Computed values

Compound & Space group & Case & Functional & Remark & Result & expt. \\
\hline
indium nitride & #36 & - & PBEsol & - & bulk modulus B0 135 GPa & InN (wurtzite, P63mc): bulk modulus 125 GPa (X-ray diffraction) \\
CsSr2TaNb2O8S2 & P4/mmm & - & PBE & - & theoretical density 5.20 g/cm³; ΔE vs. competing phases 58 meV/atom; atomization energy per atom 6.10 eV atom⁻¹ & - \\
HfZr2C2N & #156 & - & PET-OMAD-S (machine-learned potential) & - & bulk modulus B0 230 GPa & - \\
YbGa3 & #221 & - & r2SCAN & - & enthalpy of formation -0.48 eV atom⁻¹ & - \\
rhombohedral bismuth & - & - & PBEsol & without LO-TO splitting & top zone-centre optical mode 98 cm^-1 & highest zone-centre phonon 2.9 THz (A7, A1g mode, pump-probe coherent phonon) \\
IrCu & #123 & - & PBE & - & lowest optical phonon frequency at Γ (imaginary shown as negative) 161.7 cm^-1 & - \\
vanadium dioxide & #205 & - & PBE & - & max. atomic moment 0.92 μB; spontaneous magnetization 0.42 T; Fermi-level spin polarization magnitude 100 %; energy advantage of parallel spin alignment over the best alternative arrangement 77 meV per magnetic atom & - \\
BaNiSn3 & #107 & (101) surface, spin polarisation off & r2SCAN & - & surface energy 0.72 J m-2 & - \\
δ-tungsten carbide & - & - & PBEsol & - & bulk modulus B0 410 GPa & bulk modulus 384 GPa (multi-anvil XRD equation of state) \\
MgCdZnO3 & #44 & under uniaxial strain of -3% in the [100] direction & PBE & doubtful & static k value 9.9 & - \\
Ti2TcAg & P4/mmm & - & isotropic Eliashberg theory in PBEsol & - & superconducting Tc within the isotropic approximation to Eliashberg theory 1.9 K & - \\
GdTa4C5 & #87 & - & r2SCAN & - & theoretical density 13.12 g/cm³; atomization energy per atom 7.96 eV atom⁻¹; DOS at EF 0.28 per eV per atom & - \\
cristobalite-type boron arsenate & #82 & - & PBE & - & V/N 12.0 A^3/atom & volume 11.26 Å³/atom (diffraction) \\
PdTeS & #29 & - & r2SCAN & - & theoretical density 6.11 g/cm³; ΔE vs. competing phases 35 meV/atom; atomization energy per atom 3.41 eV atom⁻¹ & - \\
Pt2SSe2Te & #6 & Bi(Te), on 1 of 4 sublattice sites & optB88-vdW & - & near-Fermi-level density of states (DOS, window half-width ≈ 0.4 eV) 0.273 states/eV per atom & - \\
TlAuF4 & P4/mbm & - & HSE06 & - & calculated minimum direct band gap 2.97 eV & - \\